First-principles data

Hf$_{2}$ZnN in #194, external pressure of 1.5 GPa / r2SCAN / electronic DOS in a window of about ±0.2 eV centered on the Fermi energy 0.369 states/eV per atom
hollandite TiO$_{2}$ in #87 / r2SCAN / cell volume per atom 12.8 Å³ per atom [observed: TiO2 (P42/mnm): volume = 10.39 Å³/atom (300 K, diffraction)]
BaMgAl in #12 / r2SCAN / worst-axis ρ$_{0λ}$ 49.6 ×10⁻¹⁶ Ω m² / transport spin polarization P$_{t}$ -21 %
BiO(IO$_{3}$) in #29 / rVV10 / ΔE$_{f}$ -0.92 eV atom⁻¹